Measurements on Li2BeF4 (R-3, 298 K) yield a formation enthalpy of -2270 kJ/mol.

Measurements on Ag2S (P21/c, 298 K) yield a formation enthalpy of -32 kJ/mol.

Measurements on MgH8(ClO2)2 (Pbcn, 298.15 K) yield a formation enthalpy of -1900 kJ/mol.

Measurements on LaZn4 (Cmcm, powder, 298 K) yield a formation enthalpy of -162 kJ/mol.

By experiment, one obtains for BaH2O2 (P21/c) a formation enthalpy of -946 kJ/mol.

By experiment, one obtains for DyCl3 (C2/m, powder) a formation enthalpy of -996 kJ/mol.

By experiment, one obtains for BaAl2O4 (P63, 298 K) a formation enthalpy of -2320 kJ/mol.

By experiment, one obtains for ErPt3 (Pm-3m, by direct synthesis calorimetry) a formation enthalpy of -370 kJ/mol.

By experiment, one obtains for WSe2 (P63/mmc, 298 K) a formation enthalpy of -185 kJ/mol.